| Compound | Symmetry | Method | Result | expt. |
|---|---|---|---|---|
| K2CeI2Cl4 | C2/m | r2SCAN+rVV10 | hole mass (along b) 5.4 m_e; hole mass (at 12° from the normal to the ab plane) 6.5 m_e; hole mass (at 12° from a) 20 m_e | - |
| Sr3SnS4 | Pmmm | r2SCAN+rVV10 | hole mass (along b) 0.16 m_e; hole mass (along c) 0.83 m_e; hole mass (along a) 1.4 m_e | - |
| TiS3 | Cmcm | r2SCAN+rVV10 | hole mass (along a) 0.44 m_e; hole mass (along c) 0.70 m_e; hole mass (along b) 2.6 m_e | TiS3 (P21/m): hole mass = 0.37 m_e (along a, nano-ARPES) |
| MgZnO2 | I-42d | r²SCAN | hole mass (in the ab plane) 3.1 m_e; hole mass (along c) 2.4 m_e | - |
| C12H8CoCuN8O4 | C2/c | r2SCAN+rVV10 | hole mass (along b) 22 m_e; hole mass (at 7° from a) 24 m_e | - |
| LiAuF6 | R-3 | r²SCAN | hole mass (in the ab plane) 4.2 m_e; hole mass (along c) 3.1 m_e | - |
| BaCmCl5 | C2/c | r2SCAN+rVV10 | hole mass (at 18° from [10−1]) 0.90 m_e; hole mass (at 5° from [101]) 1.8 m_e; hole mass (along b) 6.4 m_e | - |
| Tl3SmSb2Se6 | C2/m | r2SCAN+rVV10 | hole mass (at 20° from a) 0.85 m_e; hole mass (along b) 1.1 m_e; hole mass (at 20° from the normal to the ab plane) 1.6 m_e | - |